Compound, Space group, System, Functional, Remark, Result, lab value
hexagonal ZrAl2 (zirconium dialuminide), P63/mmc, -, DFT-r2SCAN, -, Zr 4d contribution to N(EF) in states per eV per Zr atom 0.59; Al 3p contribution to N(EF) in states per eV per Al atom 0.038, -
monoclinic C10H11Cl2NO2, Pc, -, r2SCAN+rVV10, -, mean Bader atomic volume of carbon 9.2 Å³; mean Bader atomic volume of hydrogen 5.9 Å³; mean Bader atomic volume of oxygen 16.2 Å³; mean Bader atomic volume of nitrogen 6.6 Å³; mean Bader atomic volume of chlorine 30.5 Å³, -
antiperovskite Ba3SnO, -, electrons as charge carriers, HSE06 + SOC, -, maximum S²σ/τ at 300 K 7.1 ×10¹⁰ W/(m K² s); maximum S²σ/τ at 600 K 19 ×10¹⁰ W/(m K² s); maximum S²σ/τ at 900 K 37 ×10¹⁰ W/(m K² s), -
Sc2Mg2Cu2AuZn, P-4m2, -, DFT-r2SCAN, "metallic, and in good metals electrons carry most of the heat", ratio of bulk to shear moduli (K/G) 2.10; longitudinal elastic wave velocity (vl) 4.71 km s⁻¹; transverse sound velocity 2.54 km s⁻¹; mean sound velocity vm 2.84 km s⁻¹; Debye temperature 329 K; minimal lattice thermal conductivity (k_min) 0.83 W/m·K, -
triclinic C16H36I8N4O4Pb3, P-1, -, r2SCAN shifted to the HSE06 gap + SOC, -, "n (λ = 589 nm, E at 44° to b) 2.00; n (λ = 589 nm, E at 51° to b) 2.12; refractive index at 589 nm at 42° to the c axis 2.22", -
orthorhombic Sc2Pt5Zn, Pbam, -, DFT-r2SCAN, -, "abs. cross section per particle volume (small sphere in water, 400–700 nm) 8.8 μm²/μm³; abs. cross section per particle volume (small sphere in water, 700–1350 nm) 1.9 μm²/μm³", -
tetragonal UNiP2, P4/nmm, under biaxial strain of +1% in the (001) plane, DFT-PBEsol, -, DOS within ~0.2 eV of EF 1.255 states/eV per atom; electron spin polarization in an energy window around EF 64.24 %; highest spin moment of any atom 1.013 μB; strain energy Es 1.911 meV/atom; half-trace of the in-plane stress tensor (compression negative) 2.049 GPa, -
monoclinic Sc5Co2, C2/c, -, DFT-r2SCAN, -, crystal density 4.14 g/cm^3; E_hull (compound itself excluded from the hull) 38 meV/atom; cohesive energy 4.36 eV/atom; DOS(EF) 1.12 per eV per atom, -
HgTl2PbBr4, C2/m, -1.5% biaxial strain in the (100) plane, rev-vdW-DF2, -, reciprocal of the direction-averaged inverse hole effective mass 0.495 m₀, -
monoclinic Ga5Al7, C2/m, -, DFT-r2SCAN, -, single-crystal elastic constant C11 112 GPa; single-crystal elastic constant C12 62.8 GPa; single-crystal elastic constant C13 61.1 GPa; single-crystal elastic constant C22 112 GPa; single-crystal elastic constant C23 53.7 GPa; single-crystal elastic constant C33 108 GPa, -
Ti3NiIr2In2Ga, Amm2, -, DFT-r2SCAN, -, single-crystal elastic constant C44 72.5 GPa; single-crystal elastic constant C55 95.8 GPa; single-crystal elastic constant C66 84.9 GPa, -
CsLiLa2S4, Cmcm, -, r2SCAN+rVV10, -, energy separation between the two highest valence bands 0.00 eV, -
K2P3, Fddd, "Sr substituting for K (8-fold site), 1 in 16", r2SCAN+D3(BJ)-ATM, doubtful, total spin magnetic moment of the cell 0.326 μB; highest spin moment of any atom 0.019 μB, -
orthorhombic CoPt2Cu, Cmmm, -, DFT-HSE06, -, calculated energy band gap 0.00 eV, -
monoclinic Pd5Si3, C2/c, -, DFT-r2SCAN, -, plasma energy 3.67 eV; root mean square (RMS) electron velocity on the Fermi surface 5.37 ×10⁵ m/s; ρλ 21.1 ×10⁻¹⁶ Ω m²; plasma frequency along the direction where it is lowest 3.00 eV; max. plasma freq. 4.24 eV; product of bulk resistivity and mean free path (ρ0λ) along the optimal axis 16.6 ×10⁻¹⁶ Ω m², -
Ba3CaRu2O9, P-3m1, -, DFT-r2SCAN, -, ratio of bulk to shear moduli (K/G) 1.69; longitudinal elastic wave velocity (vl) 6.13 km s⁻¹; transverse sound velocity 3.53 km s⁻¹; mean sound velocity vm 3.92 km s⁻¹; Debye temperature 484 K; minimal lattice thermal conductivity (k_min) 1.3 W/m·K, "Ba3CaRu2O9 (P63/mmc): Debye temperature = 360 K (polycrystal, calorimetric, heat capacity)"
monoclinic YSbSe3, P21/m, "Se_{Sb} center, in the growth environment that most promotes this defect", r2SCAN+rVV10 with HSE06 band edges, -, E_form at the VBM (q = +1) 1.37 eV; E_form at the VBM (q = 0) 1.59 eV; E_form at the VBM (q = -1) 2.02 eV; E_form at the VBM (q = -2) 2.82 eV; E_form at the VBM (q = -3) 3.10 eV, -
orthorhombic Ta2VRu3, Pmma, -, DFT-r2SCAN, -, density of states at the Fermi energy including spin-orbit interaction 0.58 per eV per atom; cohesive energy per atom with spin-orbit coupling (SOC) 6.68 eV/atom, -
monoclinic Rb3NaAg2As2, Pm, -, r2SCAN+rVV10, -, mean Bader atomic volume of rubidium 28.7 Å³; mean Bader atomic volume of sodium 12.8 Å³; mean Bader atomic volume of silver 29.8 Å³; mean Bader atomic volume of arsenic 42.0 Å³, -
monoclinic FeCo6, C2/m, -, revTPSS, -, largest local moment 2.69 μB; volume magnetization μ0M 2.07 T; absolute value of the spin polarization at EF 72 %; energy of the lowest non-ferromagnetic order relative to the ferromagnetic state 129 meV per magnetic atom, -
tetragonal SrPd2GeSi, I4mm, -, DFT-r2SCAN, -, shear modulus G 41.4 GPa; E-modulus 108 GPa; Poisson's ratio σ 0.30; crystal density 6.95 g/cm^3; hydrostatic bulk modulus 91.5 GPa; elastic anisotropy index Aᵁ 0.36, -
orthorhombic SrLaGa2, Amm2, -, DFT-r2SCAN, -, calculated energy band gap 0.00 eV, -
SrPdSn3, I4mm, -, DFT-r2SCAN, -, ΔEf -0.59 eV/atom, -
orthorhombic ZrMoAl, Imma, -, DFT-r2SCAN, -, ρλ along the worst axis 11.9 ×10⁻¹⁶ Ω m², -